BaNbO2N (Pmc21) | DFT-r2SCAN | calculated band gap: 2.04 eV; vs experiment: BaNbO2N (alloy, Pm-3m): band gap 1.8 eV (optical absorption edge)
LiMgN (lithium magnesium nitride) (Pnma, orthorhombic) | r2SCAN, averaged at 300 K | mean hole mass: 1.54 mₑ